Calculated properties

When C15H11AgCl3N5O3 (P-1) is calculated with r2SCAN+rVV10, the energy above the ground-state hull is 462 meV atom⁻¹, the cohesion energy is 4.78 eV/atom and the density is 2.06 g cm⁻³. In experiments on Bi2TeSe2 (skippenite, R-3m), the density is 7.94 g/cm³ (calculated from X-ray cell). In experiments on Bi2TeSe2 (alloy, R-3m), the band gap is 0.25 eV (ARPES at 10-80 K). We ran HSE06+D3 on Bi2TeSe2 (R3m, rhombohedral) and found that its calculated direct band gap is 0.51 eV, its density is 8.12 g cm⁻³ and its energy relative to competing phases is -1 meV atom⁻¹. When Al2SrBa (Amm2, orthorhombic) is calculated with DFT (r2SCAN), the reflectivity (450 nm) is 41 %, the reflectivity (550 nm) is 42 %, the reflectivity (633 nm) is 43 % and the reflectivity (650 nm) is 44 %. In experiments on FeSb2O4 (P42/mbc), the ordered moment is 3.8 μB (for Fe, 4.2 K). We ran DFT-PBEsol on FeSb2O4 (P42/mbc, tetragonal) and found that its spin contribution to the Fe magnetic moment is 3.30 μB.